Compound, Space group, experiment, Method, Remark, Result
ZnTe, "F-43m, No. 216", volume = 28.08 Å³/atom (diffraction), vdW-DF3-opt2, -, volume per atom 28.6 Å³/atom
AlP(001) covered by TiPt8, -, -, r2SCAN with HSE06 band edges, this method failed its lab check, Ec − EF at the interface 0.95 eV; EF − Ev at the interface 1.31 eV
Ba3Ir, "P6_3/mcm, No. 193", -, r2SCAN+rVV10, -, plasma frequency 2.28 eV; root mean square (RMS) electron velocity on the Fermi surface 3.75 ×10⁵ m/s; bulk resistivity × electron mean free path 36.3 ×10⁻¹⁶ Ω m²; minimum plasma frequency 2.17 eV; largest principal value of ωp 2.49 eV; resistivity–mean free path product along the best axis 31.4 ×10⁻¹⁶ Ω m²
Li3Cu4SnO8, "C2/m, No. 12", -, r2SCAN, -, copper 3d density of states at the Fermi energy per eV per copper atom 0.18; tin 5s density of states at the Fermi energy per eV per tin atom 0.00; tin 5p density of states at the Fermi energy per eV per tin atom 0.004; oxygen 2p density of states at the Fermi energy per eV per oxygen atom 0.13
CsRbCo2Br8, "P-1, No. 2", -, r2SCAN+U+rVV10 shifted to the HSE06 gap, -, RI (long-wavelength limit) 1.95; optical dielectric constant 3.80; optical constant n at 589 nm 2.35; birefringence in the long-wavelength limit 0.052; birefringence at 589 nm 0.208; direct absorption onset at α = 1 μm⁻¹ 2.22 eV
vertical SnSe2/GaTe heterostructure of monolayers, -, -, r2SCAN+rVV10 with HSE06 band edges, -, conduction band offset ΔEc (positive if lower in GaTe) -1.422 eV
chalcopyrite BeSnAs2, "I-42d, No. 122", -, r2SCAN shifted to the HSE06 gap, -, calculated absorption onset relative to the band gap 0.44 eV; direct absorption onset at α = 10 μm⁻¹ 2.41 eV; α at 589 nm (direct transitions only) 3.7 per μm; ideal PCE at 0.5 μm absorber thickness (direct transitions only) 19.2 %
amorphous 27.7In2O3–18.2Al2O3–27.7ZnO–26.3SnO2 (mol%), -, -, r2SCAN, a learned potential made the glass, static relative permittivity εr 14.948